Calculated properties

Task: estimate the r2SCAN+rVV10 result for thulium antimonide (TmSb) (No. 225).
Answer: formation energy -1.32 eV/atom

Q: What does r²SCAN give for half-Heusler LiMgSb (No. 216)?
A: The density is 3.48 g/cm³, the energy above competing phases is -85 meV/atom and the cohesive energy is 2.65 eV/atom.

Q: What does PBE give for rubidium tetrafluoroaurate (RbAuF₄) (No. 140)?
A: The magnetic moment is 0.00 μB/atom.

Q: What does r2SCAN+rVV10 give for a sheet of Ga2SeS (two layers, turned 180°, S over Ga) (remark: doubtful)?
A: The electron affinity is 3.70 eV.

Task: estimate the r2SCAN+rVV10 result for K2BrCl5 (P21/c).
Answer: computed band gap 2.75 eV

Task: estimate the PBEsol result for Pb₃SF₄ (No. 10).
Answer: magnetic moment 0.00 μB/atom

Task: estimate the revTPSS result for B2 ZrOs (remark: doubtful).
Answer: mean Fermi velocity 9.452 10⁵ m/s

Task: estimate the rev-vdW-DF2 result for beryllium bromide (BeBr₂) (No. 156).
Answer: magnetic moment 0.00 μB/atom

Task: estimate the PW91 result for β-LiAl (Fd-3m) (+3% uniaxial strain along [111], other dimensions held) (remark: doubtful).
Answer: Drude plasma energy (in the basal plane) 2.762 eV

Experiment gives LiIrF6 (R-3) a volume of 12.60 Å³/atom (diffraction).
Task: estimate the r²SCAN result for LiIrF6 (R-3).
Answer: volume 12.3 Å³/atom

Q: What does PBE+D3 give for In₂SeS (No. 156)?
A: The electron effective mass is 0.10 m_e.

Task: estimate the r2SCAN+rVV10 result for CsNaCdSe₂ (No. 119).
Answer: magnetic moment 0.00 μB/atom

Q: What does r²SCAN give for HfTeS (No. 156)?
A: The formation energy is -1.38 eV/atom.

Q: What does r2SCAN+rVV10 give for LiTiCoSi (No. 216)?
A: The highest vibration at Γ, without the longitudinal shift is 533 cm⁻¹, the frequency of the strongest infrared line is 267 cm⁻¹, the share of the strongest infrared line in the strength of all is 97 %, the strength of the strongest infrared line is 2903 km/mol per formula unit and the strength per volume of all the infrared lines is 64.81 km/mol per Å³.

Task: estimate the PBEsol, quasi-harmonic to first order result for Hf₆Zr₂N (No. 164).
Answer: mean linear thermal expansion at 300 K by PBEsol 6.4 10⁻⁶/K, mean linear thermal expansion from 300 to 1000 K by PBEsol 6.8 10⁻⁶/K and mean Grüneisen parameter at 300 K by PBEsol 1.18

Task: estimate the r²SCAN result for ScNbC₂ (No. 194).
Answer: density 5.71 g/cm³, cohesive energy 7.05 eV/atom and states at Fermi level 0.16 per eV per atom

Q: What does PBEsol give for CsCl-type TaMo (remark: without LO-TO splitting)?
A: The highest zone-center phonon is 229 cm-1.

Task: estimate the AM05 result for the V_Ga⁰ defect in InGaPAs (No. 160) (28-atom cell, from the pure elements) (remark: doubtful: it includes the strain energy of another functional's geometry).
Answer: formation energy 3.86 eV

Task: estimate the r2SCAN with the coupling to phonons result for Nb₆AlTe (No. 210).
Answer: Sommerfeld coefficient γ in r2SCAN 35.23 mJ/(mol K²)

Task: estimate the PBEsol result for NaNCO (No. 160) (at 8 GPa).
Answer: lowest optical phonon at the zone centre (negative if imaginary) 166.3 cm⁻¹

Q: What does PBEsol give for Ga₂PSb (No. 115)?
A: The elastic constant C44 is 47.42 GPa, the Poisson's ratio (Hill average) is 0.251, the Vickers hardness (empirical estimate) is 5.839 GPa, the longitudinal speed of sound in a polycrystal is 4.801 km/s, the transverse speed of sound in a polycrystal is 2.769 km/s and the elastic Debye temperature is 317.1 K.

Experimentally, CuFeO2 (delafossite, rhombohedral, R-3m) has a saturation moment per atom of 1.25 μB (powder, in a saturating field, 8 K, pulsed-field magnetization). Experimentally, CuFeO2 (R-3m) has an ordered moment of 4.4 μB (for Fe, by neutron diffraction).
Task: estimate the r²SCAN result for CuFeO2 (I-4m2).
Answer: largest atomic moment 3.53 μB, magnetisation 0.00 T and lead of parallel spins over the best other order -330.1 meV per magnetic atom

Q: What does PBE give for Ca₄Ni₃B₄N₄ (No. 111)?
A: The density is 3.78 g/cm³, the energy above competing phases is 68 meV/atom, the cohesive energy is 5.35 eV/atom and the states at Fermi level is 0.10 per eV per atom.

In the lab, MgSe (F-43m) shows a band gap of 4.05 eV (zinc blende, 300 K).
Task: estimate the HSE06 result for zinc-blende MgSe (F-43m).
Answer: computed least direct gap 3.68 eV

Task: estimate the PBEsol, of the electrons alone, at long wavelengths result for Na₂Ti₅O₁₁ (No. 12).
Answer: refractive index 2.308 and birefringence 0.258

Task: estimate the rev-vdW-DF2 result for a 2D form of rhombohedral graphite (carbon) (1 layer).
Answer: cleavage energy 0.36 J/m2

Q: What does r2SCAN+rVV10 give for TcSI (No. 119)?
A: The volume is 23.3 Å³/atom.

Q: What does r2SCAN+rVV10 give for Na2TiS3 (C2/m)?
A: The formation energy is -1.52 eV/atom.

Experimentally, InN (wurtzite, P63mc) at ambient pressure has a band gap of 0.7 eV (298 K, approximate).
Q: What does HSE06 give for indium nitride (InN) (at 6 GPa)?
A: The computed band gap is 0.89 eV.

Q: What does HSE06@PBE give for a (0001)-oriented surface of beta-germanium nitride (No. 176) (7.7 Å film)?
A: The surface electron affinity is 4.75 eV.

Q: What does HSE06 give for RbHgBr (P4/nmm)?
A: The volume is 56.3 Å³/atom.

Task: estimate the r2SCAN+U result for AlCr₃O₆ (No. 146).
Answer: density 4.92 g/cm³ and energy above competing phases 10 meV/atom